compound	symmetry	case	theory	remark	highest-frequency Γ mode without LO–TO splitting [1/cm]	measured
Ca2ZnSO6	R-3	-	DFT (PBEsol)	without LO-TO splitting	753	-
MgLaY	I4mm	sheared by +2.25% between the [110] and [001] axes	DFT (r2SCAN)	without LO-TO splitting	223	-
RuCuP	F-43m	-	DFT (PBEsol)	without LO-TO splitting	369	-
Hf2ZrS6	Cm	-	DFT (r2SCAN)	without LO-TO splitting	407	-
Ba2Sc2O5	Pbam	-	DFT (r2SCAN)	without LO-TO splitting	725	-
WSi2C3	Imm2	-	DFT (r2SCAN)	without LO-TO splitting	783	-
scandium monosilicide	Cmcm	with the lattice vectors of YSi	hybrid DFT (HSE06)	without LO-TO splitting	299	-
Ag2Te2O7	Imma	-	DFT (r2SCAN)	has imaginary modes; without LO-TO splitting	776	-
SrPdH4	Immm	sheared by +1.5% between the [001] and [100] axes	DFT (r2SCAN)	without LO-TO splitting	1962	-
BaCa2F8	C2/m	-	DFT (r2SCAN)	has imaginary modes; without LO-TO splitting	612	-
SiGe	P63mc	+1% biaxial strain in the (10-10) plane, other dimensions held	hybrid DFT (HSE06)	without LO-TO splitting	415	Si0.5Ge0.5 (diamond-type random alloy, Fd-3m): highest zone-centre phonon 490 cm⁻¹ (film, 300 K, Raman scattering)
NaBe4SbO7	P63mc	-	DFT (r2SCAN)	without LO-TO splitting	987	-
Cs3AgTe	P6_3/m	-	hybrid DFT (HSE06)	without LO-TO splitting	131	-
Ag2GeS2Te	Imm2	-	PET-MAD-S 1.6 (machine-learned potential)	without LO-TO splitting	375	-
Ti2ZnN	P63/mmc	-	SOGGA	without LO-TO splitting	641	-
Si5C	P3m1	+1.6% biaxial strain in the (0001) plane	DFT (PBEsol)	without LO-TO splitting	723	-